DFT results

Sr$_{2}$Pd$_{4}$InAs$_{3}$ in P$\bar{4}$m2, no. 115 / r2SCAN meta-GGA / free-carrier plasma frequency 4.18 eV / rms band velocity at the Fermi level 5.06 ×10⁵ m/s / ρ$_{0}$ × λ 14.8 ×10⁻¹⁶ Ω m² / lowest plasma frequency ω$_{p}$ 3.31 eV / maximum plasma frequency 4.56 eV / resistivity × MFP along the best axis 12.5 ×10⁻¹⁶ Ω m²
AlIn$_{3}$PAsSb$_{2}$ in Amm2, no. 38 / PET-OMat-S (machine-learned potential) / incompressibility 47 GPa
Nb$_{2}$VS$_{9}$ in P2$_{1}$/m, no. 11, double counting: fixed, bands: pbesol, kelvin: 600 / PBEsol+DMFT at 600 K with a fixed double counting / magnetic-ion contribution to the states at the poorer edge of the DMFT gap (0 if there is no gap or a wide band sets it) 25 %
FeSi-type RhSn, n-type carriers / r2SCAN + SOC (remark: The undoped crystal's own electrons and holes change the coefficient by 10 μV/K or more up to 10²¹ per cm³ at 300 K, up to 10²¹ at 600 K and up to 10²¹ at 900 K, and the second set's often at heavier doping and lower temperature too. Those values, of which some even have their sign reversed, hang on the overlap, and on giving electrons and holes the same relaxation time. HSE06 gives these bands no gap) / maximum S²σ/τ at 300 K 0.19 ×10¹⁰ W/(m K² s) / maximum S²σ/τ at 600 K 0.45 ×10¹⁰ W/(m K² s) / maximum S²σ/τ at 900 K 1.7 ×10¹⁰ W/(m K² s)
V5Ge2Si in I4/mcm / r2SCAN meta-GGA / mean atomic volume 13.4 Å^3/atom
YPdGa6 in P4/mmm / r2SCAN meta-GGA / mean atomic volume 18.3 Å^3/atom
AgTi$_{3}$Te$_{6}$ in R$\bar{3}$, no. 148 / r2SCAN+rVV10 / EFG V$_{zz}$ (Ag) -1.63 ×10²¹ V/m² / asymmetry parameter η of the Ag EFG tensor 0.00 / EFG V$_{zz}$ (Te) -10.6 ×10²¹ V/m² / asymmetry parameter η of the Te EFG tensor 0.87
HoCoSi$_{2}$ in Cmcm, no. 63 / r2SCAN meta-GGA / highest lattice vibrational frequency 445 1/cm / arithmetic mean of the phonon frequencies 226 1/cm / T$_{D}$ derived from the average phonon frequency 434 K / largest phonon band gap 0 1/cm / zero-point vibrational energy (ZPVE) 42.1 meV atom⁻¹ / c$_{v}$ at 298 K 0.317 J/g·K
V$_{2}$Mn$_{4}$Al$_{3}$ in P$\bar{3}$m1, no. 164 / r2SCAN meta-GGA / EFG V$_{zz}$ (V) 1.35 ×10²¹ V/m² / asymmetry parameter η of the V EFG tensor 0.00 / magnitude of C$_{Q}$(V) 1.69 MHz / highest-frequency V NQR line 0.363 MHz
NaCaPt$_{6}$Cu$_{2}$B$_{2}$ in P6/mmm, no. 191, (10$\bar{1}$0) slab / r2SCAN meta-GGA / surface formation energy 1.53 J/m2
In$_{4}$SbSe$_{3}$ in I4/mmm, no. 139, (100) slab, thickness t = 11.8 Å / DFT-LDA / workfunction 4.54 eV
Y$_{2}$CuZn$_{3}$ in Pmm2, no. 25 / r2SCAN meta-GGA / shear modulus 33.4 GPa / E 87.5 GPa / Poisson's ratio (μ) 0.31 / crystallographic density D$_{x}$ 6.20 g/cm³ / bulk modulus under hydrostatic loading 72.6 GPa / universal elastic anisotropy index 0.50
YSbO$_{4}$ in I4$_{1}$/amd, no. 141 / DFT (PBEsol) (remark: without LO-TO splitting) / top zone-centre optical mode 795 1/cm
non-crystalline germanium-silicon-antimony-selenium (19 at.% Ge, 9 at.% Si, 13 at.% Sb and 59 at.% Se) / r2SCAN+D3 (remark: a learned potential made the glass) / calculated band gap (tail states excluded) 1.772 eV
RuCoAg2Al6 in P3m1 / SG4 / mean atomic volume 15.7 Å^3/atom
MgSn$_{2}$O$_{3}$ in Pnma, no. 62, point defect $\mathrm{In_{Sn}}$, crystallographic site 4c, frac. coords. [0.27, 0.25, 0.5] / r2SCAN with HSE06 band edges (remark: further charges may be stable) / unpaired-spin count for q = 0 1 / unpaired-spin count for q = -1 0.00
Li4PaS4 in C2/m / r2SCAN shifted to the HSE06 gap / calculated excess of the optical onset over the energy gap 0.32 eV / direct absorption onset at α = 10 μm⁻¹ 5.39 eV / direct-transition absorption coefficient α(589 nm) 0.00 per μm / η$_{max}$ of an ideal 0.5 μm thick solar cell (direct transitions only) 4.9 %
Li3YBi2S6 in C2/m / r2SCAN shifted to the HSE06 gap + SOC / n(589 nm) nearly ⊥ ab 3.18 / refractive index at 589 nm in a direction 3° from the a axis 3.50 / RI at 589 nm (along b) 3.52
LiAgV2O4F4 in P2/c, electrons / HSE06 + SOC (remark: The electrons are so heavy that they may hop rather than move in bands, which the calculation assumes) / maximum S²σ/τ at 300 K 9.4 ×10¹⁰ W/(m K² s) / maximum S²σ/τ at 600 K 8.9 ×10¹⁰ W/(m K² s) / maximum S²σ/τ at 900 K 7.7 ×10¹⁰ W/(m K² s)
TaNb$_{6}$Pt in Pm$\bar{3}$, no. 200 / r2SCAN meta-GGA / DOS(E$_{F}$) (with SOC) 1.22 per eV per atom / SOC-corrected cohesive energy 6.59 eV atom⁻¹
LaH$_{2}$Cl in R$\bar{3}$m, no. 166 / PBEsol+D3 / harmonic mean of the directional hole effective masses 0.431 m_0
Na$_{3}$PdO$_{4}$ in P2/c, no. 13 / r2SCAN meta-GGA / shortest Pd–O bond length 1.95 angstrom / shortest Na–O bond length 2.26 angstrom
B2 TiFe / r2SCAN meta-GGA / mean atomic volume 12.7 Å^3/atom; vs expt.: volume 13.18 Å³/atom (diffraction)
MgGaAlTe4 in I-4 / Boltzmann equation in r2SCAN+rVV10 / relative coherence contribution to the lattice thermal conductivity at 300 K (BTE, r2SCAN) 1.00 % / ratio of maximum to minimum directional lattice thermal conductivity at 300 K from the Boltzmann transport equation with the r2SCAN functional 1.34 / lattice contribution to the thermal conductivity along the least conducting axis at 300 K, calculated by solving the BTE with the r²SCAN functional 4.25 W/m·K / r2SCAN BTE mode-averaged phonon linewidth normalized by frequency at 300 K 0.90 % / average lattice thermal conductivity at 300 K (r2SCAN+rVV10) 4.74 W/m·K
AgNb$_{2}$Se$_{2}$S$_{4}$ in C2/m, no. 12 / r2SCAN+rVV10 / number of 4d electrons per silver atom in filled states 9.6 / DOS-weighted average of E − E$_{F}$ over occupied Ag 4d states -5.15 eV / number of 4d electrons per niobium atom in filled states 3.9 / number of 4p electrons per selenium atom in filled states 4.3 / DOS-weighted average of E − E$_{F}$ over occupied Se 4p states -3.03 eV / number of 3p electrons per sulfur atom in filled states 4.4
Au3Cu2Ge in P4/mmm, As substituting for Ge, 1 in 4 / r2SCAN+SOC (remark: doubtful) / substitutional energy 0.18 eV
SrTe3O8 in P42/m / HSE06 hybrid DFT / optical dielectric constant 4.49 / real part of the refractive index 2.12 / optical birefringence 0.267 / reflectance R (hν < E$_{g}$) 0.129 / electronic contribution to the polarizability 20.5 Å³ per formula unit
Y$_{2}$NiRhGa$_{4}$ in Amm2, no. 38 / r2SCAN meta-GGA / reflectance at 450 nm 46 % / reflectance at 550 nm 53 % / reflectance at 633 nm 59 % / reflectance at 650 nm 58 %
Pd$_{7}$GaTe$_{2}$ in I4/mmm, no. 139 / r2SCAN meta-GGA / absorption cross section per unit volume of a small sphere in water from 400 to 700 nm 19 μm²/μm³ / absorption cross section per unit volume of a small sphere in water from 700 to 1350 nm 3.8 μm²/μm³
TiAg6Al in Pmm2 / EAM (force field) / G$_{VRH}$ 30.51 GPa / modulus of elasticity (Hill average) 83.22 GPa / Poisson's ratio ν$_{H}$ in the Hill approximation 0.364 / longitudinal acoustic velocity (polycrystalline average) 4.043 km s⁻¹ / transverse elastic wave velocity in the polycrystal 1.872 km s⁻¹ / Debye temperature Θ$_{D}$ from the average sound velocity 243.1 K
Ca$_{2}$Sn$_{3}$O$_{8}$ in P6$_{3}$mc, no. 186, T = 300 K / r2SCAN meta-GGA / wavenumber below which modes carry 50% of the heat in a polycrystal with 100 nm grains 75 1/cm / wavenumber below which modes carry 90% of the heat in a polycrystal with 100 nm grains 221 1/cm
Fr$_{2}$IrF$_{6}$ in I4/mmm, no. 139 / r2SCAN meta-GGA / m$_{e}$* 16.00 m_0